DFT results

vanadium sesquioxide [C2/m, monoclinic]; r2SCAN+U; largest atomic magnetic moment: 1.54 μB; μ0M: 0.00 T; energetic preference for ferromagnetism over the lowest-lying alternative ordering: -7 meV per magnetic atom; vs experiment: V2O3 (monoclinic, C2/c): ordered moment 1.2 μB (for V, antiferromagnetic phase)
LiGdSiO4 [I-4, tetragonal]; DFT (PBE); largest atomic magnetic moment: 6.86 μB; μ0M: 0.00 T; energetic preference for ferromagnetism over the lowest-lying alternative ordering: -0.4 meV per magnetic atom
Co3O2(BO3) [Pbam, orthorhombic]; r2SCAN+U; largest atomic magnetic moment: 2.57 μB; μ0M: 0.42 T; energetic preference for ferromagnetism over the lowest-lying alternative ordering: -19 meV per magnetic atom; vs experiment: ordered moment 3.8 μB (for Co, the largest of four cobalt sites, at a low temperature, by neutron diffraction)
MnCrVO4 [Imma]; DFT (r2SCAN); largest atomic magnetic moment: 3.92 μB; μ0M: 0.46 T; energetic preference for ferromagnetism over the lowest-lying alternative ordering: -49 meV per magnetic atom
NiRe2O8 [P-3m1]; r2SCAN+U (remark: the magnetic order is undecided); largest atomic magnetic moment: 1.73 μB; μ0M: 0.13 T; energetic preference for ferromagnetism over the lowest-lying alternative ordering: 0.0 meV per magnetic atom
CaMn2O4 [I4_1/a, tetragonal]; r2SCAN+U+rVV10; largest atomic magnetic moment: 3.20 μB; μ0M: 0.00 T; energetic preference for ferromagnetism over the lowest-lying alternative ordering: -36 meV per magnetic atom; vs experiment: CaMn2O4 (orthorhombic, Pbcm): ordered moment 3.6 μB (for Mn, 4.2 K)
Ce2OsPt [Amm2, orthorhombic]; DFT (r2SCAN) (remark: the magnetic order is undecided); largest atomic magnetic moment: 0.51 μB; μ0M: 0.00 T; absolute spin polarisation at the Fermi level: 0.0 %; energetic preference for ferromagnetism over the lowest-lying alternative ordering: -1 meV per magnetic atom
Ni4PbSn [I4/mmm, tetragonal]; DFT (r2SCAN) (remark: the magnetic order is undecided); largest atomic magnetic moment: 0.16 μB; μ0M: 0.05 T; absolute spin polarisation at the Fermi level: 42 %; energetic preference for ferromagnetism over the lowest-lying alternative ordering: 0.0 meV per magnetic atom
Ba2Cu2NiS4 [Fddd, orthorhombic]; r2SCAN+rVV10 (remark: the magnetic order is undecided); largest atomic magnetic moment: 0.64 μB; μ0M: 0.07 T; absolute spin polarisation at the Fermi level: 20 %; energetic preference for ferromagnetism over the lowest-lying alternative ordering: 1 meV per magnetic atom
FeF3 [P42/mnm]; r2SCAN+U; largest atomic magnetic moment: 4.07 μB; μ0M: 0.00 T; energetic preference for ferromagnetism over the lowest-lying alternative ordering: -91.8 meV per magnetic atom; vs experiment: FeF3 (R-3c): saturation magnetisation 0.004 T (300 K, weak net moment of antiferromagnet); FeF3 (pyrochlore, Fd-3m): ordered moment 3.32 μB (for Fe, neutron diffraction)
potassium chromite [Cmcm, orthorhombic]; r2SCAN+rVV10; largest atomic magnetic moment: 2.17 μB; μ0M: 0.00 T; energetic preference for ferromagnetism over the lowest-lying alternative ordering: -51.2 meV per magnetic atom
Ti3Mn3H [Fd-3m, cubic]; DFT (r2SCAN); largest atomic magnetic moment: 2.82 μB; μ0M: 0.05 T; absolute spin polarisation at the Fermi level: 31 %
CaTaSiO5 [C2/c]; DFT (r2SCAN); largest atomic magnetic moment: 0.37 μB; μ0M: 0.00 T; energetic preference for ferromagnetism over the lowest-lying alternative ordering: -2 meV per magnetic atom
manganese(II) iodide [I-42d, tetragonal]; r2SCAN+U; largest atomic magnetic moment: 4.52 μB; μ0M: 0.00 T; energetic preference for ferromagnetism over the lowest-lying alternative ordering: -29 meV per magnetic atom; vs experiment: MnI2 (CdI2 type, P-3m1): ordered moment 4.6 μB (for Mn, helimagnetic phase)
Cs10Cu9Br6Cl14 [P-1]; DFT (r2SCAN) (remark: the magnetic order is undecided); largest atomic magnetic moment: 0.32 μB; μ0M: 0.00 T; energetic preference for ferromagnetism over the lowest-lying alternative ordering: -1 meV per magnetic atom
RbCr2F6 [F222, orthorhombic]; r2SCAN+U; largest atomic magnetic moment: 3.10 μB; μ0M: 0.00 T; energetic preference for ferromagnetism over the lowest-lying alternative ordering: -5.1 meV per magnetic atom
RbNaIrO4 [P2/c, monoclinic]; DFT (r2SCAN); largest atomic magnetic moment: 0.91 μB; μ0M: 0.00 T; energetic preference for ferromagnetism over the lowest-lying alternative ordering: -184 meV per magnetic atom
TiMnCo4Si2 [R-3m, rhombohedral]; DFT (r2SCAN); largest atomic magnetic moment: 3.24 μB; μ0M: 0.90 T; absolute spin polarisation at the Fermi level: 100 %; energetic preference for ferromagnetism over the lowest-lying alternative ordering: 32 meV per magnetic atom
C14 WFe2; DFT (r2SCAN); largest atomic magnetic moment: 2.66 μB; μ0M: 1.56 T; absolute spin polarisation at the Fermi level: 10 %
MgFe2Cu6Ge4 [P6/mmm, hexagonal]; DFT (r2SCAN) (remark: the magnetic order is undecided); largest atomic magnetic moment: 3.12 μB; μ0M: 0.40 T; absolute spin polarisation at the Fermi level: 54 %; energetic preference for ferromagnetism over the lowest-lying alternative ordering: 2.7 meV per magnetic atom
Sr7Tl6Br2 [Fm-3m]; r2SCAN+rVV10; largest atomic magnetic moment: 0.30 μB; μ0M: 0.08 T; absolute spin polarisation at the Fermi level: 17 %
CrNbF6 [P-1, triclinic]; r2SCAN+U (remark: the magnetic order is undecided); largest atomic magnetic moment: 3.12 μB; μ0M: 0.00 T; energetic preference for ferromagnetism over the lowest-lying alternative ordering: -1 meV per magnetic atom
Mn5Ti3O12 [P1, triclinic]; r2SCAN+U; largest atomic magnetic moment: 4.15 μB; μ0M: 0.00 T; energetic preference for ferromagnetism over the lowest-lying alternative ordering: -18 meV per magnetic atom
zircon-type terbium chromate(V); r2SCAN+U (remark: 4f moments left out); largest atomic magnetic moment: 0.80 μB; μ0M: 0.15 T; energetic preference for ferromagnetism over the lowest-lying alternative ordering: 5 meV per magnetic atom; vs experiment: TbCrO4 (I41/a): ordered moment 8.97 μB (for Tb, at 2 K, by neutron diffraction, on a powder)